The first electron affinity of Nd is 0.097 eV. The measured first electron affinity of Eu is 0.12 eV. The element Gd has a first electron affinity of 0.21 eV. The first electron affinity of the Tb atom is 0.13 eV. In the gas phase, Dy has a first electron affinity of 0.015 eV as a free atom. What is the first electron affinity of Yb? It is zero or negative, since the atom doesn't bind an extra electron. What is the first electron affinity of Lu? It is 0.24 eV. Tables give the first electron affinity of Hf as 0.18 eV. The element Ta has a first electron affinity of 0.33 eV. What is the first electron affinity of W? It is 0.82 eV.